Sr2V2O7 [C2/m] by DFT-r2SCAN => ratio of bulk modulus to shear modulus 2.83, v_l 5.16 km s⁻¹, transverse elastic wave velocity v_t 2.53 km s⁻¹, average elastic wave velocity v_m 2.84 km s⁻¹, Debye temperature θ_D 332 K, minimum lattice contribution to the thermal conductivity 0.88 W/(m K)
Ag2TeO5 [Cc] by r2SCAN shifted to the HSE06 gap => refractive index in the long-wavelength limit 2.96, ε_inf 8.74, n at 589 nm 2.29, birefringence Δn at long wavelengths 1.112, 589 nm birefringence 1.131, direct absorption onset at α = 1 μm⁻¹ 1.30 eV
ordered Cs0.5Rb0.5TlBr2 [P2/m] by r2SCAN+rVV10 => hull distance 40 meV atom⁻¹, atomisation energy per atom 2.98 eV per atom, density 4.95 g/cm3, formation energy E_f calculated with spin–orbit coupling (SOC) -1.404 eV per atom
Cs8Fe2O7 [P21/c] by r2SCAN+U => C46 -1.2 GPa
PbCdIn2Cl6 [P4mm] by r2SCAN shifted to the HSE06 gap with spin–orbit coupling => direct absorption onset at α = 1 μm⁻¹ 3.50 eV, calculated absorption onset energy minus bandgap 0.31 eV, direct absorption onset at α = 10 μm⁻¹ 3.56 eV, direct absorption coefficient at 589 nm 0.00 per μm, theoretical maximum power conversion efficiency of a 0.5 μm thick solar cell from direct absorption 1.1 %
tetragonal WSi2 (001)/wurtz-stannite Cu2MgSiS4 (110) by r2SCAN+rVV10 => minimum distance across the interface d_min 2.26 Å, dipole potential step across the interface 0.62 eV
tetragonal rutile SnO2, pair made of substitutional Al on the Sn site and substitutional N on the O site (Al_Sn–N_O) by DFT-r2SCAN => complex binding energy ((Al_Sn–N_O)^{-} formed from Al_Sn^{-} + N_O^{0}, isolated defects minus complex) 0.07 eV
ordered Hg0.2Cd0.8Se [P3m1] by r2SCAN+rVV10 shifted to the HSE06 gap => refractive index perpendicular to the c axis at 589 nm 2.70, refractive index along the c axis at 589 nm 2.73
B32 LiIn by r2SCAN+rVV10 => mean atomic volume 20 A^3/atom; vs observed: volume = 19.53 Å³/atom (diffraction)
Ni5SiSb [P4/mmm] by DFT-r2SCAN => C11 281 GPa, C12 135 GPa, C13 150 GPa, C33 268 GPa, C44 79.9 GPa, C66 82.7 GPa
I-42m Cu2ZnGeS4(110) on P-43m Cu3NbS4(110), fit 3 by r2SCAN+rVV10 => ideal work of separation 0.943 J/m^2, minimum distance across the interface d_min 2.22 Å
CaCo5Zn7 [Imm2] by DFT-r2SCAN => G 44.8 GPa, Young's modulus 118 GPa, Poisson ratio 0.32, density 7.31 g/cm3, bulk modulus B 111 GPa, universal anisotropy 2.2
Cs2HgF6 [P6_3mc] by DFT-r2SCAN => conduction-band effective mass 19.00 m_0
w-AlN, pair made of substitutional Li on the Al site and substitutional Li on the Al site (Li_Al–Li_Al) by DFT-HSE06 (remark: Li_Al–Li_Al can rearrange into a lower defect) => complex binding energy (E_F at midgap, isolated defects minus complex) -1.54 eV
YAuZn3 [P2_1/m] by DFT-r2SCAN => ΔH_f -0.5 eV per atom
Cd2GeAs4 [Pnma], p-type carriers by r2SCAN with spin–orbit coupling (remark: The undoped crystal's own electrons and holes change the coefficient by 10 μV/K or more up to 10¹⁸ per cm³ at 600 K and up to 10¹⁹ at 900 K, and the second set's often at heavier doping and lower temperature too. Those values, of which some even have their sign reversed, hang on the gap, and on giving electrons and holes the same relaxation time. r2SCAN usually makes a gap too narrow. HSE06 gives these bands a gap of 0.66 eV) => (PF/τ)_max (300 K) 6.5 ×10¹⁰ W/(m K² s), (PF/τ)_max (600 K) 20 ×10¹⁰ W/(m K² s), (PF/τ)_max (900 K) 33 ×10¹⁰ W/(m K² s)